DFT results

Within DFT-r2SCAN, alpha-hafnium metal is found to have a maximum phonon frequency of 160 cm⁻¹, an average phonon frequency ⟨ω⟩ of 107 cm⁻¹, a TD derived from the average phonon frequency of 205 K, a largest phonon band gap of 0 cm⁻¹, an energy of zero-point lattice vibrations of 19.8 meV per atom and a mass-specific isochoric heat capacity at 298 K of 0.136 J/(g K). Experiment gives it a Debye temperature of 252 K (compiled low-temperature limit).

Hg3MgSe4 in P-43m, No. 215 was studied in r2SCAN+rVV10 (remark: may be too low, without LO-TO splitting), where its maximum phonon frequency equals 292 cm⁻¹.